First-principles data

According to rev-vdW-DF2, NbBr2F2 (I4/mmm, no. 139) has a maximum local magnetic moment of 0.42 μ_B, a μ_0M_s of 0.00 T, a magnitude of the spin polarisation of the Fermi-level density of states of 0.0 % and an energy gain of the FM state over the most stable alternative spin configuration of -14 meV per magnetic atom. According to r2SCAN+rVV10, SrPb2I6 (strontium lead iodide) (P-31m, no. 162) has a volume of 43 A^3/atom. According to HSE, LuAuO2 (lutetium gold oxide) (P6_3/mmc, no. 194) has a volume of 16 A^3/atom. At the r2SCAN+U+rVV10 level, Bi2MnFeO6 (bismuth manganese iron oxide) (Cm, no. 8) shows a magnetic moment per atom of 0.0 Bohr magnetons per atom. According to HSE, LiAg3I4 (lithium silver iodide) (P-43m, no. 215) has a computed energy gap of 3.1 eV. According to GW (G0W0@r2SCAN), Ba3Sc4O9 (barium scandium oxide) (R-3m, no. 166) (start: r²SCAN) has a computed energy gap of 5.3 eV. At the r2SCAN+U level, RbFeMo2O8 (rubidium iron molybdenum oxide) (P-3, no. 147) shows a volume of 17 A^3/atom. According to GGA-PBEsol, KBiS2 (R-3m) has a lowest ω_opt(Γ) (< 0 if imaginary) of 72.18 1/cm, a lattice thermal conductivity at room temperature, averaged over x, y and z of 2.089 W m⁻¹ K⁻¹, a lattice thermal conductivity perpendicular to the c axis at room temperature of 2.418 W m⁻¹ K⁻¹ and a mean phonon thermal conductivity κ_ph at room temperature, excluding phonon-isotope scattering of 2.092 W m⁻¹ K⁻¹. At the GGA-PBEsol level, Hf2CP (R3m, no. 160) shows a lowest ω_opt(Γ) (< 0 if imaginary) of 54.47 1/cm. According to r²SCAN, BiHg2F5 (bismuth mercury fluoride) (P2_1/m, no. 11) has a computed lowest direct bandgap of 2.80 eV. According to GGA-PBEsol, Ti3Mo3Al2 (R32) has a bulk modulus B of 171 GPa. According to r²SCAN, the Y-Ni-In compound YNiIn2 (Cmcm, no. 63) has a flat-surface solar absorptance of 45 %, a Q_LSP (−ε′/ε″) at 633 nm of 0.02, a reflectance (633 nm) of 53 %, a light transmittance τ_v of a layer of thickness 10 nm under daylight illumination of 27 %, a polarization-dependent reflectance difference (633 nm) of 12 points and a ⟨ε_2^inter⟩ (λ = 800–2500 nm) of 27.8. At the GGA-PBE level, the Eu-Mg-Au compound EuMgAu (Pnma, no. 62) shows a magnetic moment per atom of 0.0 Bohr magnetons per atom. At the PET-MAD-S 1.6 (machine-learned potential) level, B2 MgAg (Pm-3m, no. 221) (at a pressure of 10 GPa) shows a volume of 16 A^3/atom. Experimentally, MgAg (Pm-3m) at ambient pressure has a volume of 17.64 Å³/atom (diffraction). According to r²SCAN, YRhSi (yttrium rhodium silicide) (Pnma, no. 62) has a bulk modulus B of 131 GPa. According to r2SCAN+rVV10, LaNi2Si2 (lanthanum nickel silicide) (I4/mmm, no. 139) has a magnetic moment per atom of 0.0 Bohr magnetons per atom.